At the r2SCAN level, Pd₈Zn₂Se [P4/mmm] shows a density of states at the Fermi energy of 0.61 per eV per atom.
According to GW (G₀W₀@r2SCAN), RbScGaF₇ [Imma] has a calculated E_gap of 9.21 eV.
At the r2SCAN + SOC level, KHgAlF₆ [P3̄1c] shows a spin splitting of the valence band of 0.00 meV, a valence-band spin-splitting coefficient α of 0.00 eV Å, an energy separation of the spin-split conduction bands of 0.00 meV and a CB spin-splitting coefficient α of 0.00 eV Å.
According to r2SCAN+D3(BJ)-ATM, Th₂NAsO [P3m1] ((0001)-plane biaxial strain: +1.5%) has a strain energy of 6.516 meV/atom and an average in-plane stress (tensile positive) of 3.412 GPa.
At the HSE06 level, the (010) surface of Ca2HfPbO6 [P21/c] (5.8 Å film) shows a surface energy of 1.11 J m⁻².
According to r2SCAN+U, double perovskite La₂CoTiO₆ (evaluated at temperature T = 300 K) has a κ_lat (a axis) of 4.2 W/m·K, a lattice contribution to the b-axis thermal conductivity of 3.2 W/m·K and a lattice thermal conductivity along the c axis of 4.3 W/m·K.
At the HSE06 level, the (0001) surface of Cu2Sn3 [P63/mmc] (12.6 Å film) shows a vacuum work function of 4.24 eV.
At the r2SCAN level, BaMgRhSi [P4/nmm] shows a wavelength of the reflectance dip of 480 nm and a reflectivity at the bottom of the spectral dip of 38 %.
At the PBEsol level, Sr2CN2F2 [P-3m1] (+1% uniaxial strain along [1-100], other dimensions held) shows a lowest q = 0 optical phonon frequency ν_opt (minus sign if imaginary) of 70.54 cm-1.
At the vdW-DF-cx level, Ni substituting for Al in ZnAl2Te4 [P-42m] (1 in 8) (remark: doubtful: it includes the strain energy of another functional's geometry) shows a substitution energy E_sub of 2.19 eV.
According to revPBE+D3, CoF2 [P42/mnm] (remark: D3 may have made this false) has an incompressibility of 99 GPa. Experimentally, it has a bulk modulus of 102 GPa.
According to r2SCAN+SOC, lead replacing antimony (Pb_Sb) in Hf₂GeSb [R3m] (site fraction 1/13) has a DOS near E_F (about ±0.4 eV) of 0.500 states/eV per atom.
According to PBEsol, Hf₂Sn [Cmmm] (ε_biax = +2% in the (100) plane, all other strains zero) has a lowest q = 0 optical phonon frequency ν_opt (minus sign if imaginary) of 79.18 cm-1.
At the r2SCAN level, LaTa₂O₆ [C2/m] shows a C46 of 25.3 GPa.
At the HSE06 level, CrW3C2N2 [P3m1] shows an elastic stiffness coefficient c33 of 900.7 GPa, an elastic stiffness coefficient c44 of 298.1 GPa, a ν_H of 0.215, a longitudinal wave velocity of the polycrystalline aggregate of 7.472 km s⁻¹, a polycrystalline shear wave velocity of 4.504 km s⁻¹ and a θ_D from the mean sound velocity of 698.0 K.
At the rVV10 level, C₅H₁₁NO₂ [P2₁/c] (at 6 gigapascals) shows a V/N of 6.6 Å^3/atom. Experimentally, C5H11NO2 (P21/c) at ambient pressure has a volume of 8.79 Å³/atom (100 K, diffraction).
At the r2SCAN+rVV10 shifted to the HSE06 gap level, C₁₄H₆Br₂O₂ [P1̄] shows a long-wavelength index of refraction of 2.02, an optical dielectric constant of 4.10, a refractive index at 589 nm of 2.24, a long-wavelength Δn of 0.655, a birefringence value (Δn) at λ = 589 nm of 0.915 and an energy at which direct absorption first reaches 1 per micrometre of 2.21 eV.
At the r2SCAN+U level, BaNi₃V₂O₈(OH)₂ [R3̄m] shows an incompressibility of 102 GPa.
According to r2SCAN+rVV10, the Ag₁₃Cu₄Te₃I₁₅(021) surface [Pmm2] has a surface energy of 0.22 J m⁻².
At the PET-OMat-S (machine-learned potential) level, epsilon-Cu3Sn [Pmmn] (+3% shear strain between [010] and [100]) shows a strain energy of 2.131 meV/atom and a tangential stress of 1.627 GPa.
According to r2SCAN, the CsCl-type ScPt(110) surface (terminated by ScPt over ScPt) has a vertical relaxation of surface platinum (negative towards the centre of the slab) of -0.23 Å and a vertical relaxation of surface scandium (negative towards the centre of the slab) of 0.02 Å.
According to r2SCAN+rVV10 shifted to the HSE06 gap, C12H32CuLi2O18 [P1] has a long-wavelength index of refraction of 1.54, an optical dielectric constant of 2.38, a refractive index at 589 nm of 1.55, a long-wavelength Δn of 0.039, a birefringence value (Δn) at λ = 589 nm of 0.045 and an Abbe number of 65.
According to r2SCAN + SOC, CsPaH₂F₈ [P3̄] has a r²SCAN bandgap including SOC of 4.59 eV.
At the r2SCAN level, K₂H₂S [I4/mmm] shows an E above hull of 0.0 meV/atom, a cohesive energy (E_coh) of 2.63 eV atom⁻¹ and a mass per unit volume of 1.82 g/cc.
At the PBEsol level, Ta3TiRu2Rh2Co4Al4 [Fmm2] shows a mass per unit volume of 10.29 g/cc, an avg. NN distance r_NN of 2.590 Å, a lattice parameter a of 8.463 Å, a b of 8.464 Å, a lattice constant c of 12.09 Å and a mean separation ⟨d⟩ between titanium and its 8 closest neighbors of 2.590 Å.
According to r2SCAN, Hf₂Pd₉Au [P4/mmm] has an incompressibility of 182 GPa.
According to r2SCAN, Li2SrAg2Sb2 [R-3m] has a formation energy from the elements of -0.68 eV atom⁻¹.
According to r2SCAN, Sr₃ScV₂O₉ [P3̄m1] has a magnetic transition temperature from mean-field theory (MFT) of 395 K, a Weiss constant θ of 395 K and a bandwidth of spin-wave excitations of 643 meV.
At the r2SCAN level, Ag4Au5 [I4/mmm] shows a formation energy from the elements of -0.02 eV atom⁻¹.
According to HSE06 + SOC, electrons as charge carriers in γ-yttrium pyrosilicate has a maximum PF/τ at room temperature of 2.9 ×10¹⁰ W/(m K² s), a maximum PF/τ at 600 K of 8.0 ×10¹⁰ W/(m K² s) and a maximum PF/τ at 900 K of 14 ×10¹⁰ W/(m K² s).
At the PBEsol level, Cu2CdSiS4 [Pmn21] (+0.75% biaxial strain in the (010) plane) shows a strain energy of 0.830 meV/atom and an average in-plane stress (tensile positive) of 1.041 GPa.
According to HSE06 + SOC, p-type carriers in La₂SnO₅ [Pnma] (remark: The holes are so heavy that they may hop rather than move in bands, which the calculation assumes) has a maximum PF/τ at room temperature of 9.7 ×10¹⁰ W/(m K² s), a maximum PF/τ at 600 K of 11 ×10¹⁰ W/(m K² s) and a maximum PF/τ at 900 K of 11 ×10¹⁰ W/(m K² s).